First-principles data

[HSE06@PBE] Ba2GeO4 (I4/mmm), on the lattice of Ba2SnO4: theoretical smallest direct gap = 3.826 eV
[LDA] rocksalt calcium selenide: theoretical smallest direct gap = 2.778 eV [lab value: smallest direct gap 4.9 eV]
[optB86b-vdW] KAuI₄ (potassium tetraiodoaurate) (No. 14): density = 5.30 g/cm³, energy above competing phases = 8 meV/atom
[PBE+D3(BJ)] monoclinic gallium(II) telluride (No. 12), 2D form, 1 ML: cleavage energy = 0.34 J/m2
[r2SCAN+rVV10] BaYCuTe₃ (No. 63): density = 6.03 g/cm³, cohesive energy = 4.52 eV/atom
[HSE06] Mg₃N₂ (magnesium nitride) (No. 137): theoretical least direct gap = 2.37 eV, density = 2.63 g/cm³ [lab value: Mg3N2 (Mn2O3 type, Ia-3): density 2.712 g/cm³; Mg3N2 (anti-bixbyite, Ia-3): band gap 2.8 eV]
[r2SCAN] Ni₄CuAl₃ (No. 166): volume = 11.5 Å³/atom
[r2SCAN+rVV10] Cs₄Ti₂S₇ (No. 5): density = 3.68 g/cm³, energy above competing phases = 17 meV/atom, cohesive energy = 4.18 eV/atom